Computed values

Compound & Space group & System & experiment & Functional & Calculated band gap [eV] \\
\hline
triclinic C$_{14}$H$_{14}$Br$_{4}$O$_{5}$ & P-1, #2 & - & - & hybrid DFT (HSE06) & 4.56 \\
orthorhombic LiCuZnHfS$_{4}$ & P222, #16 & uniaxial strain ε = +2% along [010] & - & r²SCAN0 & 3.46 \\
orthorhombic Sr$_{3}$Hg$_{2}$Sn$_{2}$ & Immm, #71 & - & - & AM05 & 0.00 \\
rhombohedral Sr$_{2}$CuO$_{2}$Br & R-3m, #166 & (11-20) face, film 8.0 angstroms in thickness & - & SG4 & 1.57 \\
Ca2AuGa3 & Cm & -2.4% uniaxial strain along [001], other dimensions held & - & DFT (r2SCAN) & 0.00 \\
trigonal Al$_{3}$As$_{2}$Sb & P3m1, #156 & at 1 GPa & - & hybrid DFT (HSE06) & 1.09 \\
monoclinic SrPb$_{5}$Te$_{6}$ & C2/m, #12 & +3% equibiaxial strain in (010) & - & hybrid DFT (HSE06) & 1.55 \\
Ca2Pd5Cu5 & Pmmm & - & - & DFT (r2SCAN) & 0.00 \\
Co2SiO4 & Pnma & - & - & hybrid DFT (HSE06) & 4.14 \\
Sc3Tl4 & R-3 & - & - & DFT (r2SCAN) & 0.00 \\
SrCa2Sn4 & C2/c & - & - & DFT (r2SCAN) & 0.00 \\
monoclinic NO & P2$_{1}$/c, #14 & - & - & GW (G₀W₀@HSE06) & 7.68 \\
tetragonal CaFePtSi$_{2}$ & I-4m2, #119 & - & - & PBEsol+DMFT & 0.00 \\
chalcopyrite ZnGeAs$_{2}$ & I-42d, #122 & - & band gap = 1.15 eV (chalcopyrite, at Γ) & GW (G₀W₀@r²SCAN) & 1.02 \\
triclinic FrSnTe$_{3}$ & P-1, #2 & (001) face, film 7.1 angstroms in thickness & - & DFT-PBEsol & 0.46 \\
tetragonal LaRh$_{2}$GaGe & I4mm, #107 & - & - & hybrid DFT (HSE06) & 0.00 \\
cubic ZrMnCu$_{4}$ & F-43m, #216 & - & - & hybrid DFT (HSE06) & 0.00 \\
orthorhombic Ti$_{3}$Pd$_{4}$Au & Pmma, #51 & - & - & DFT (r2SCAN) & 0.00 \\
BeS & P42/mnm & +0.5% uniaxial strain along [001] & unstrained BeS (F-43m): band gap = 5.5 eV & DD-r²SCANH & 4.92 \\
CrSi2 & Fddd & - & CrSi2 (P6222): band gap = 0.35 eV & hybrid DFT (HSE06) & 0.75 \\
rhombohedral Bi$_{2}$AsS & R-3m, #166 & - & - & HSE12s+SOC & 0.00 \\
monoclinic C$_{6}$H$_{5}$BrN$_{2}$ & P2$_{1}$/c, #14 & - & - & hybrid DFT (HSE06) & 2.67 \\
monoclinic LiYb$_{2}$Fe$_{2}$N$_{3}$ & C2/c, #15 & - & - & DFT (r2SCAN) & 0.00 \\
NpNi2Sn2 & I4/mmm & - & - & hybrid DFT (HSE06) & 0.00 \\
chalcopyrite CuInTe$_{2}$ & - & - & band gap = 1.01 eV (chalcopyrite) & r²SCANh & 1.02 \\
Y3NiZn2 & P2/m & - & - & hybrid DFT (HSE06) & 0.00 \\
tetragonal Yb$_{2}$Pd$_{3}$AuSi$_{4}$ & P-4m2, #115 & - & - & DFT (r2SCAN) & 0.00 \\
orthorhombic K$_{2}$ZnTe$_{2}$ & Ibam, #72 & - & band gap = 3.0 eV (powder, optical) & hybrid DFT (HSE06) & 2.89 \\
tetragonal Sr$_{2}$ZnReO$_{6}$ & I4/m, #87 & - & - & hybrid DFT (HSE06) & 0.80 \\
Ruddlesden-Popper Ba$_{2}$SnO$_{4}$ & I4/mmm, #139 & - & - & optB88-vdW & 2.27 \\
rhombohedral In$_{2}$Te & R-3m, #166 & - & - & SOGGA & 0.00 \\
trigonal Ti$_{3}$C$_{2}$ & P-3m1, #164 & at the lattice parameters of Zr$_{3}$C$_{2}$ & - & DFT (LDA) & 0.00 \\